compound	symmetry	method	remark	magnetic moment [Bohr magnetons per atom]	lab value
monoclinic ZrCe₂Rb₃S₆	C2/m, no. 12	r2SCAN+rVV10	-	0.25	-
Mn3Co2	R-3m	r2SCAN	-	0.00	-
trigonal PbFeTeO₆	P-31m, no. 162	HSE06	-	0.22	-
orthorhombic FeCrB₃	Cmcm, no. 63	r2SCAN	-	0.00	-
Cs3Sc6O4N4	P21/m	r2SCAN+rVV10	-	0.00	-
MoI2	Cmce	r2SCAN+rVV10	-	0.00	-
infinite-layer SrFeO2	P4/mmm	r2SCAN+U	-	0.00	-
monoclinic Mn₈Ba₈O₂₁	Pm, no. 6	r2SCAN+U	-	0.00	-
monoclinic VFe₂Se₃	P2₁/m, no. 11	r2SCAN+rVV10	-	0.00	-
monoclinic IrNiLa₂O₆	P2₁/c, no. 14	r2SCAN+U	-	0.10	-
EuB6	Pm-3m	PBEsol	in its own antiferromagnetic order	0.00	net moment = 1 μB/atom
monoclinic Pd₃NiRb₂F₁₂	C2, no. 5	r2SCAN+U	-	0.00	-
tetragonal Zr₂SiAsPo₂	P-4m2, no. 115	rev-vdW-DF2	-	0.00	-
cubic GaTa₃N	Pm-3m, no. 221	r2SCAN	-	0.00	-
monoclinic FeAl (iron monoaluminide)	P2₁/m, no. 11	r2SCAN	-	0.00	-
monoclinic AlIn₂AsP₂	C2, no. 5	r2SCAN+rVV10	-	0.00	-
V2IrGa	Immm	r2SCAN	-	0.00	-
Rb2ReS4	Pnma	r2SCAN+rVV10	-	0.14	-
tetragonal IrYLa₂Ca	P4/mmm, no. 123	r2SCAN	-	0.00	-
MgNiSi2O6	Pbca	r2SCAN+U	-	0.00	-
tetragonal IrHfCa	P4/nmm, no. 129	r2SCAN	-	0.00	-
monoclinic Hf₂PaLi₃Se₆	C2/m, no. 12	r2SCAN	-	0.00	-
TiZn12	I4/mmm	r2SCAN	-	0.00	-
A15 V3Ga	Pm-3n	LAK	in its own antiferromagnetic order	0.00	-